First-principles data

| compound | space group | system | theory | remark | calculated VBM–CBM gap [eV] | expt. |
|---|---|---|---|---|---|---|
| Ru2FeSi | P4/mmm, No. 123 | - | hybrid DFT (HSE06) | - | 0.00 | - |
| Al4Si3 | Pmma | - | DFT (r2SCAN) | - | 0.00 | - |
| CsKCaF4 | I4mm, No. 107 | - | DFT (r2SCAN) | - | 6.83 | - |
| rhombohedral B4C | R-3m, No. 166 | - | B3LYP | - | 3.06 | band gap = 2.0 eV (icosahedral) |
| ilmenite-type ZnSiO3 | R-3, No. 148 | under 10 GPa pressure | HISS | - | 7.71 | - |
| Ag2Sb2MnSe6 | C2/m, No. 12 | - | hybrid DFT (HSE06) | - | 0.00 | - |
| C16H14CdN6 | P21/c, No. 14 | - | hybrid DFT (HSE06) | - | 2.90 | - |
| C16H40Br6Mg4O5 | I-4, No. 82 | - | hybrid DFT (HSE06) | - | 6.48 | - |
| Y2CuAgSn | Pm, No. 6 | - | DFT (r2SCAN) | - | 0.00 | - |
| Hf3Pt12Al | P4/mmm | - | DFT (r2SCAN) | - | 0.00 | - |
| Pt3Au2Cu2 | P-1, No. 2 | - | DFT (PBEsol) | - | 0.00 | - |
| RhPdP | P4/nmm, No. 129 | - | DFT (LDA) | - | 0.00 | - |
| AgAlO2 | P63/mmc | - | DD-r2SCANH with spin-orbit coupling | - | 3.40 | AgAlO2 (β, cristobalite type): band gap = 2.95 eV |
| HfZrVS6 | Cm, No. 8 | spins antiparallel between neighbouring (010) planes | r2SCAN+D3(BJ) | - | 0.18 | - |
| AuAsTe | Pca21 | - | HSE06+D3 | - | 0.67 | - |
| LiCN | Pnma, No. 62 | - | DFT (PBEsol) | - | 5.61 | - |
| quartz-type GeO2 | - | +1.6% uniaxial strain parallel to [1-100] | DFT (r2SCAN) | - | 4.19 | unstrained GeO2 (hexagonal, quartz type, P3121): band gap = 6.6 eV |
| BaPd2GeAs | I4/mmm, No. 139 | - | hybrid DFT (HSE06) | - | 0.00 | - |
| Cu2ZnSiS4 | Pmn21, No. 31 | -0.75% (001) biaxial strain | TM | - | 1.56 | unstrained Cu2ZnSiS4 (orthorhombic, wurtzite-derived, Pmn21): band gap = 3.25 eV |
| FePdSb | P4/nmm, No. 129 | 90-degree spiral spin configuration | DFT (r2SCAN) | - | 0.00 | - |
| Cs3In2I5 | C2/m | - | DFT (r2SCAN) | - | 2.69 | - |
| InSb3S2Te4 | Pm | +2% biaxial strain in the (001) plane | GW (G0W0 from HSE06) | - | 0.54 | - |
| MnSiN2 | Pna21, No. 33 | - | hybrid DFT (HSE06) | - | 3.88 | band gap = 3.5 eV (powder, diffuse reflectance) |
| CuRhSe2 | R-3m | - | hybrid DFT (HSE06) | - | 0.96 | - |
| Ba2Ag2ZrSe4S | Cm, No. 8 | - | DFT (r2SCAN) | - | 0.29 | - |
| TiWSi4 | C2/m | (100) surface, 13.6 Å film | optPBE-vdW | - | 0.00 | - |
| La4Ag2PbGa | R-3m, No. 166 | ε = +3.6% along [11-20], all other strain components zero | DFT (PBEsol) | - | 0.00 | - |
| YIn4 | P21/m, No. 11 | - | hybrid DFT (HSE06) | - | 0.00 | - |
| Li3CaMnN3 | R-3, No. 148 | - | hybrid DFT (HSE06) | - | 2.75 | band gap = 1.19 eV (powder, diffuse reflectance) |
| Al3AsSb2(100) | I-4m2, No. 119 | 4.3 Å thin film | TASK | - | 2.25 | - |
| Cs4K3NaCl8 | R-3m, No. 166 | - | hybrid DFT (HSE06) | - | 6.19 | - |
| Cs2AgPmCl6 | Fm-3m, No. 225 | - | hybrid DFT (HSE06) | 4f levels left out | 5.25 | - |